Experiment gives YB2 (AlB2 type, P6/mmm) at ambient pressure a linear thermal expansion coefficient of 9.4 10⁻⁶/K (along a, 293 to 873 K) and a linear thermal expansion coefficient of 8.5 10⁻⁶/K (along c, 293 to 873 K). Experiment gives YB2 (P6/mmm) at ambient pressure a linear thermal expansion coefficient of 9.4 10⁻⁶/K (in the basal plane, 300 to 900 K). PBEsol predicts that AlB2-type YB2 in P6/mmm (at 12 GPa) has a minimum optical phonon frequency ω_min at the Γ point (imaginary modes negative) of 383.6 cm^-1, an average linear thermal expansion coefficient at 300 K of 4.045 ppm/K, a CTE perpendicular to c at 300 K of 3.133 ppm/K, a linear thermal expansivity along c at 300 K of 5.869 ppm/K, a thermodynamic Grüneisen parameter γ_th at 300 K of 1.006 and a C_p(300 K) of 52.14 J/(mol K).
PET-OMAD-S (machine-learned potential) gives AlCuNi in Imm2, #44 a minimum optical phonon frequency ω_min at the Γ point (imaginary modes negative) of 170.3 cm^-1, an average linear thermal expansion coefficient at 300 K of 12.87 ppm/K, a thermodynamic Grüneisen parameter γ_th at 300 K of 1.823, a C_p(300 K) of 69.66 J/(mol K) and a standard entropy at 298.15 K of 84.75 J/(mol K).
PET-OMAD-S (machine-learned potential) predicts that AuLi2Sn in F-43m, #216 has a minimum optical phonon frequency ω_min at the Γ point (imaginary modes negative) of 115.7 cm^-1, an average linear thermal expansion coefficient at 300 K of 21.07 ppm/K, a thermodynamic Grüneisen parameter γ_th at 300 K of 1.759, a C_p(300 K) of 93.88 J/(mol K) and a standard entropy at 298.15 K of 135.88 J/(mol K).
PET-OMAD-S (machine-learned potential) gives In3Lu in Pm-3m, #221 a minimum optical phonon frequency ω_min at the Γ point (imaginary modes negative) of 83.06 cm^-1, an average linear thermal expansion coefficient at 300 K of 15.55 ppm/K, a thermodynamic Grüneisen parameter γ_th at 300 K of 1.669, a C_p(300 K) of 100.48 J/(mol K) and a standard entropy at 298.15 K of 194.20 J/(mol K).
PET-OMAD-S (machine-learned potential) predicts that AuGeSc in F-43m, #216 has a minimum optical phonon frequency ω_min at the Γ point (imaginary modes negative) of 163.0 cm^-1, an average linear thermal expansion coefficient at 300 K of 9.542 ppm/K, a thermodynamic Grüneisen parameter γ_th at 300 K of 1.548, a C_p(300 K) of 71.73 J/(mol K) and a standard entropy at 298.15 K of 106.71 J/(mol K).
PET-OMAD-S (machine-learned potential) predicts that hexagonal Li3Sb has a minimum optical phonon frequency ω_min at the Γ point (imaginary modes negative) of 51.77 cm^-1, an average linear thermal expansion coefficient at 300 K of 32.30 ppm/K, a CTE perpendicular to c at 300 K of -15.49 ppm/K, a linear thermal expansivity along c at 300 K of 127.9 ppm/K, a thermodynamic Grüneisen parameter γ_th at 300 K of 1.453 and a C_p(300 K) of 91.64 J/(mol K).
Measurements on BPO4 (I-4) find a linear thermal expansion coefficient of 9 10⁻⁶/K (298 to 1273 K) and a linear thermal expansion coefficient of 12.9 10⁻⁶/K (powder, in the basal plane, 298 to 1173 K, high-temperature X-ray diffraction). PBEsol gives cristobalite-type BPO4 in I-4 a minimum optical phonon frequency ω_min at the Γ point (imaginary modes negative) of 222.9 cm^-1, an average linear thermal expansion coefficient at 300 K of 7.267 ppm/K, a CTE perpendicular to c at 300 K of 12.11 ppm/K, a thermodynamic Grüneisen parameter γ_th at 300 K of 0.552, a C_p(300 K) of 79.80 J/(mol K) and a standard entropy at 298.15 K of 64.38 J/(mol K).
In experiments on NNb (cubic, Fm-3m), the linear thermal expansion coefficient is 10.1 10⁻⁶/K (293 to 1273 K). In experiments on NNb (phase not stated), the linear thermal expansion coefficient is 10.1 10⁻⁶/K (293 to 543 K) and the heat capacity is 10.41 cal/(mol K) (293 K). PBEsol predicts that δ′-NNb has a minimum optical phonon frequency ω_min at the Γ point (imaginary modes negative) of 175.8 cm^-1, an average linear thermal expansion coefficient at 300 K of 4.727 ppm/K, a CTE perpendicular to c at 300 K of 6.184 ppm/K, a linear thermal expansivity along c at 300 K of 1.813 ppm/K, a thermodynamic Grüneisen parameter γ_th at 300 K of 1.654 and a C_p(300 K) of 37.18 J/(mol K).
PBEsol predicts that InBNAs in R3m has a minimum optical phonon frequency ω_min at the Γ point (imaginary modes negative) of 104.0 cm^-1, an average linear thermal expansion coefficient at 300 K of 5.552 ppm/K, a CTE perpendicular to c at 300 K of 5.957 ppm/K, a linear thermal expansivity along c at 300 K of 4.744 ppm/K, a thermodynamic Grüneisen parameter γ_th at 300 K of 0.963 and a C_p(300 K) of 74.76 J/(mol K).
In experiments on PdS (P42/m), the heat capacity is 10.374 cal/(mol K) (298 K). PET-OMAD-S (machine-learned potential) gives PdS in P42/mmc, #131 a minimum optical phonon frequency ω_min at the Γ point (imaginary modes negative) of 120.4 cm^-1, an average linear thermal expansion coefficient at 300 K of 8.726 ppm/K, a CTE perpendicular to c at 300 K of 15.28 ppm/K, a linear thermal expansivity along c at 300 K of -4.390 ppm/K, a thermodynamic Grüneisen parameter γ_th at 300 K of 1.198 and a C_p(300 K) of 44.36 J/(mol K).
Experiment gives AlCuO2 (delafossite, R-3m) at ambient pressure a linear thermal expansion coefficient of 4.1 10⁻⁶/K (along c) and a linear thermal expansion coefficient of 4.1 10⁻⁶/K (along c, 298 to 1273 K). PET-OMAD-S (machine-learned potential) predicts that delafossite AlCuO2 in R-3m, #166 (P = 8 GPa) has a minimum optical phonon frequency ω_min at the Γ point (imaginary modes negative) of 136.4 cm^-1, an average linear thermal expansion coefficient at 300 K of 5.345 ppm/K, a CTE perpendicular to c at 300 K of 8.773 ppm/K, a linear thermal expansivity along c at 300 K of -1.512 ppm/K, a thermodynamic Grüneisen parameter γ_th at 300 K of 1.072 and a C_p(300 K) of 69.44 J/(mol K).
PET-OMAD-S (machine-learned potential) gives defect chalcopyrite Al2HgSe4 a minimum optical phonon frequency ω_min at the Γ point (imaginary modes negative) of 47.75 cm^-1, an average linear thermal expansion coefficient at 300 K of 9.130 ppm/K, a thermodynamic Grüneisen parameter γ_th at 300 K of 0.640, a C_p(300 K) of 161.98 J/(mol K) and a standard entropy at 298.15 K of 257.11 J/(mol K).
Experiment gives ZnO (P63mc) at ambient pressure a Grüneisen parameter of 0.64 (298 K). Experiment gives ZnO (zincite, P63mc) at ambient pressure a linear thermal expansion coefficient of 4 10⁻⁶/K, a heat capacity of 40.25 J/(mol K) (298 K) and a standard entropy of 43.9 J/(mol K) (298 K). PET-OMAD-S (machine-learned potential) gives wurtzite ZnO in P63mc (at 4 GPa) a minimum optical phonon frequency ω_min at the Γ point (imaginary modes negative) of 81.19 cm^-1, an average linear thermal expansion coefficient at 300 K of 2.943 ppm/K, a thermodynamic Grüneisen parameter γ_th at 300 K of 0.493, a C_p(300 K) of 39.88 J/(mol K) and a standard entropy at 298.15 K of 45.38 J/(mol K).
Measurements on LaSn3 (Pm-3m) find a linear thermal expansion coefficient of 18.8 10⁻⁶/K (293 K). PBEsol gives L12 LaSn3 in Pm-3m a minimum optical phonon frequency ω_min at the Γ point (imaginary modes negative) of 59.99 cm^-1, an average linear thermal expansion coefficient at 300 K of 16.91 ppm/K, a thermodynamic Grüneisen parameter γ_th at 300 K of 2.067, a C_p(300 K) of 102.84 J/(mol K) and a standard entropy at 298.15 K of 190.92 J/(mol K).
Experimentally, SZn (phase not stated) at ambient pressure has a heat capacity of 46.02 J/(mol K) (298 K). Experimentally, SZn (wurtzite 2H, P63mc) at ambient pressure has a linear thermal expansion coefficient of 6.2 10⁻⁶/K (298 K, average coefficient). Experimentally, SZn (zincblende, F-43m) at ambient pressure has a Grüneisen parameter of -0.14 (low-temperature limit, from thermal expansion). PET-OMAD-S (machine-learned potential) predicts that wurtzite SZn in P63mc, #186 (P = 10 GPa) has a minimum optical phonon frequency ω_min at the Γ point (imaginary modes negative) of 55.29 cm^-1, an average linear thermal expansion coefficient at 300 K of 1.794 ppm/K, a CTE perpendicular to c at 300 K of -1.750 ppm/K, a linear thermal expansivity along c at 300 K of 8.883 ppm/K, a thermodynamic Grüneisen parameter γ_th at 300 K of 0.311 and a C_p(300 K) of 43.50 J/(mol K).
PBEsol gives VZn3 in Pm-3m (at 4 GPa) a minimum optical phonon frequency ω_min at the Γ point (imaginary modes negative) of 170.3 cm^-1, an average linear thermal expansion coefficient at 300 K of 10.83 ppm/K, a thermodynamic Grüneisen parameter γ_th at 300 K of 1.664, a C_p(300 K) of 95.48 J/(mol K) and a standard entropy at 298.15 K of 118.52 J/(mol K).
Measurements on B6Sr (Pm-3m) find a linear thermal expansion coefficient of 6.7 10⁻⁶/K (CaB6 type, mean value). PBEsol predicts that B6Sr in Pm-3m, #221 has a minimum optical phonon frequency ω_min at the Γ point (imaginary modes negative) of 161.9 cm^-1, an average linear thermal expansion coefficient at 300 K of 4.640 ppm/K, a thermodynamic Grüneisen parameter γ_th at 300 K of 0.987, a C_p(300 K) of 94.71 J/(mol K) and a standard entropy at 298.15 K of 80.99 J/(mol K).
When Cl2Sr (Fm-3m) at ambient pressure is measured, the linear thermal expansion coefficient is 24.2 10⁻⁶/K (300 K, cast, smoothed values, fused quartz push-rod dilatometry), the heat capacity is 75.6 J/(mol K) (298.15 K, evaluated compilation) and the standard entropy is 117 J/(mol K) (298 K). PBEsol predicts that fluorite-type Cl2Sr (P = 1 GPa) has a minimum optical phonon frequency ω_min at the Γ point (imaginary modes negative) of 150.8 cm^-1, an average linear thermal expansion coefficient at 300 K of 19.85 ppm/K, a thermodynamic Grüneisen parameter γ_th at 300 K of 1.730, a C_p(300 K) of 73.95 J/(mol K) and a standard entropy at 298.15 K of 110.91 J/(mol K).
Experimentally, Bi (R-3m) at ambient pressure has a linear thermal expansion coefficient of 13.3 10⁻⁶/K, a Grüneisen parameter of 1.11 (thermodynamic) and a heat capacity of 25.5 J/(mol K) (298.15 K, evaluated compilation). Experimentally, Bi (metallic, R-3m) at ambient pressure has a standard entropy of 13.6 cal/(mol K) (298 K). PBEsol predicts that rhombohedral Bi in R-3m (at 2 GPa) has a minimum optical phonon frequency ω_min at the Γ point (imaginary modes negative) of 61.03 cm^-1, an average linear thermal expansion coefficient at 300 K of 5.727 ppm/K, a thermodynamic Grüneisen parameter γ_th at 300 K of 0.685, a C_p(300 K) of 24.92 J/(mol K) and a standard entropy at 298.15 K of 54.89 J/(mol K).
In the lab, B2Hf (P6/mmm) shows a linear thermal expansion coefficient of 6.3 10⁻⁶/K (300 to 1300 K), a linear thermal expansion coefficient of 6.39 10⁻⁶/K (polycrystal, in the basal plane, 298 to 1023 K, high-temperature X-ray diffraction), a linear thermal expansion coefficient of 6.81 10⁻⁶/K (along c, 300 to 1000 K, X-ray diffraction) and a heat capacity of 49.45 J/(mol K) (AlB2 type). PET-OMAD-S (machine-learned potential) predicts that hexagonal B2Hf has a minimum optical phonon frequency ω_min at the Γ point (imaginary modes negative) of 417.0 cm^-1, an average linear thermal expansion coefficient at 300 K of 4.960 ppm/K, a CTE perpendicular to c at 300 K of 2.984 ppm/K, a linear thermal expansivity along c at 300 K of 8.912 ppm/K, a thermodynamic Grüneisen parameter γ_th at 300 K of 1.171 and a C_p(300 K) of 50.58 J/(mol K).
When AlHfPd2 (Fm-3m) is measured, the linear thermal expansion coefficient is 14 10⁻⁶/K (cubic Heusler, 293 to 723 K, high-temperature powder x-ray diffraction). PET-OMAD-S (machine-learned potential) predicts that Heusler AlHfPd2 has a minimum optical phonon frequency ω_min at the Γ point (imaginary modes negative) of 84.00 cm^-1, an average linear thermal expansion coefficient at 300 K of 13.34 ppm/K, a thermodynamic Grüneisen parameter γ_th at 300 K of 2.557, a C_p(300 K) of 98.44 J/(mol K) and a standard entropy at 298.15 K of 163.40 J/(mol K).
Experimentally, GaP0.5As0.5 (alloy, F-43m) has a linear thermal expansion coefficient of 5.91 10⁻⁶/K (lattice constant measurements). PET-OMAD-S (machine-learned potential) gives AsGa2P in P3m1, #156 a minimum optical phonon frequency ω_min at the Γ point (imaginary modes negative) of 59.54 cm^-1, an average linear thermal expansion coefficient at 300 K of 6.595 ppm/K, a CTE perpendicular to c at 300 K of 4.136 ppm/K, a linear thermal expansivity along c at 300 K of 11.51 ppm/K, a thermodynamic Grüneisen parameter γ_th at 300 K of 0.784 and a C_p(300 K) of 91.24 J/(mol K).
PBEsol predicts that Hg2Ir in P4/mmm, #123 has a minimum optical phonon frequency ω_min at the Γ point (imaginary modes negative) of 68.93 cm^-1, an average linear thermal expansion coefficient at 300 K of 8.341 ppm/K, a CTE perpendicular to c at 300 K of 9.104 ppm/K, a linear thermal expansivity along c at 300 K of 6.815 ppm/K, a thermodynamic Grüneisen parameter γ_th at 300 K of 1.651 and a C_p(300 K) of 74.76 J/(mol K).
Measurements on F3KZn (Pm-3m) find a linear thermal expansion coefficient of 15 10⁻⁶/K (295 K, X-ray diffraction). PBEsol gives perovskite F3KZn a minimum optical phonon frequency ω_min at the Γ point (imaginary modes negative) of 120.0 cm^-1, an average linear thermal expansion coefficient at 300 K of 14.23 ppm/K, a thermodynamic Grüneisen parameter γ_th at 300 K of 1.232, a C_p(300 K) of 114.70 J/(mol K) and a standard entropy at 298.15 K of 151.15 J/(mol K).
PBEsol predicts that BaMg2Si2 in I4/mmm, #139 has a minimum optical phonon frequency ω_min at the Γ point (imaginary modes negative) of 111.2 cm^-1, an average linear thermal expansion coefficient at 300 K of 14.54 ppm/K, a thermodynamic Grüneisen parameter γ_th at 300 K of 1.398, a C_p(300 K) of 118.15 J/(mol K) and a standard entropy at 298.15 K of 153.50 J/(mol K).
PBEsol gives PbFBr in P4/nmm a minimum optical phonon frequency ω_min at the Γ point (imaginary modes negative) of 42.81 cm^-1, an average linear thermal expansion coefficient at 300 K of 29.59 ppm/K, a thermodynamic Grüneisen parameter γ_th at 300 K of 2.184, a C_p(300 K) of 76.38 J/(mol K) and a standard entropy at 298.15 K of 129.72 J/(mol K).
In experiments on Mg2Si (Fm-3m), the linear thermal expansion coefficient is 15.5 10⁻⁶/K, the Grüneisen parameter is 1.17 (polycrystal, 295 K, macroscopic value from thermal expansion and calorimetry), the heat capacity is 70.29 J/(mol K) (290 to 373 K) and the standard entropy is 81.6 J/(mol K) (298 K). PBEsol gives Mg2Si in Fm-3m, #225 a minimum optical phonon frequency ω_min at the Γ point (imaginary modes negative) of 259.7 cm^-1, an average linear thermal expansion coefficient at 300 K of 14.02 ppm/K, a thermodynamic Grüneisen parameter γ_th at 300 K of 1.347, a C_p(300 K) of 68.55 J/(mol K) and a standard entropy at 298.15 K of 76.26 J/(mol K).
PBEsol predicts that C2NbTi in P4/mmm, #123 has a minimum optical phonon frequency ω_min at the Γ point (imaginary modes negative) of 264.1 cm^-1, an average linear thermal expansion coefficient at 300 K of 5.475 ppm/K, a CTE perpendicular to c at 300 K of 5.604 ppm/K, a linear thermal expansivity along c at 300 K of 5.218 ppm/K, a thermodynamic Grüneisen parameter γ_th at 300 K of 1.717 and a C_p(300 K) of 72.20 J/(mol K).
PET-OMAD-S (machine-learned potential) gives Al3IrNiRu in P4mm, #99 a minimum optical phonon frequency ω_min at the Γ point (imaginary modes negative) of 106.8 cm^-1, an average linear thermal expansion coefficient at 300 K of 9.183 ppm/K, a thermodynamic Grüneisen parameter γ_th at 300 K of 1.857, a C_p(300 K) of 134.94 J/(mol K) and a standard entropy at 298.15 K of 152.64 J/(mol K).
PBEsol gives As2B3Sb in I-4m2, #119 a minimum optical phonon frequency ω_min at the Γ point (imaginary modes negative) of 132.2 cm^-1, an average linear thermal expansion coefficient at 300 K of 4.317 ppm/K, a CTE perpendicular to c at 300 K of 4.249 ppm/K, a linear thermal expansivity along c at 300 K of 4.454 ppm/K, a thermodynamic Grüneisen parameter γ_th at 300 K of 0.832 and a C_p(300 K) of 107.04 J/(mol K).
When AgInTe2 (I-42d) is measured, the linear thermal expansion coefficient is 5.5 10⁻⁶/K. PET-OMAD-S (machine-learned potential) predicts that AgInTe2 in I-42d, #122 has a minimum optical phonon frequency ω_min at the Γ point (imaginary modes negative) of 32.53 cm^-1, an average linear thermal expansion coefficient at 300 K of 11.07 ppm/K, a thermodynamic Grüneisen parameter γ_th at 300 K of 1.088, a C_p(300 K) of 98.32 J/(mol K) and a standard entropy at 298.15 K of 188.36 J/(mol K).
PET-OMAD-S (machine-learned potential) predicts that Heusler LuPd2Sn has a minimum optical phonon frequency ω_min at the Γ point (imaginary modes negative) of 74.92 cm^-1, an average linear thermal expansion coefficient at 300 K of 18.68 ppm/K, a thermodynamic Grüneisen parameter γ_th at 300 K of 3.016, a C_p(300 K) of 102.80 J/(mol K) and a standard entropy at 298.15 K of 186.48 J/(mol K).